Simulation summary

r2SCAN meta-GGA gives Au$_3$Mg$_2$W (P4/mmm) a volume of 16.9 Å³ per atom.
DFT (PBEsol) gives B2 MnRh (remark: not the ground state; doubtful: the cell's symmetry or starting geometry may have kept it from a lower structure) a volume of 13.3 Å³ per atom. Experiment gives it a volume of 14.10 Å³/atom (diffraction).
r2SCAN meta-GGA predicts that Y2CuAgSn2 (Pm) has a volume of 23.8 Å³ per atom.
r2SCAN meta-GGA predicts that Cu$_4$HfZn$_4$ (I4/mmm) has a volume of 13.7 Å³ per atom.